DFT results

Task: estimate the r²SCAN result for Al₄AuBa₂Ga₃ (space group P-4m2, No. 115).
Answer: permittivity at 633 nm (ε1) 2.0 and permittivity at 633 nm (ε2) 27

Task: estimate the r2SCAN+rVV10 result for monolayer HfSe2 on Al(110).
Answer: unrelaxed work of separation 0.638 J/m², spacing 2.579 Å and work function of the contact 4.089 eV

Q: What does r2SCAN with hybrid band edges give for the amorphous Al₀.₈Zn₀.₂O₁.₄–GaN interface (remark: a learned potential made the glass; this method failed a lab check: barrier for electrons)?
A: The electron barrier is 1.956 eV.

Task: estimate the HSE result for AgLaSeSrTe₂ (space group Cmcm, No. 63).
Answer: electronic permittivity 7.36, refractive index 2.71, birefringence 0.058, reflectance below the gap 0.213 and electronic polarisability 29.5 Å³ per formula unit

Q: What does r²SCAN give for a (0 0 1)-oriented CaFe2O4-type NaO₄Ti₂ surface?
A: The work function is 2.97 eV.

Q: What does r²SCAN give for CaO₆PbW (space group P312, No. 149)?
A: The lowest optical phonon at the zone centre (negative if imaginary) is -30.82 cm⁻¹, the mean electronic relative permittivity is 4.950, the long-wavelength refractive index (mean over directions) is 2.225 and the birefringence (extraordinary less ordinary index) is -0.563.

Task: estimate the HSE result for BaMnO₃ (barium manganite) (space group P-6m2, No. 187).
Answer: calculated least direct gap 3.53 eV and calculated band gap with spin-orbit coupling 3.53 eV

Q: What does r²SCAN give for HfO2 (space group P42/nmc)?
A: The highest phonon frequency is 733 cm-1, the highest longitudinal phonon frequency at gamma is 724 cm-1, the mean phonon frequency is 358 cm-1, the Debye temperature of the mean phonon frequency is 687 K, the widest phonon gap is 0 cm-1 and the zero point energy is 66.6 meV/atom.
When HfO2 (P21/c) is measured, the Debye temperature is 484 K (polycrystal, from elastic constants, from sonic-resonance elastic moduli).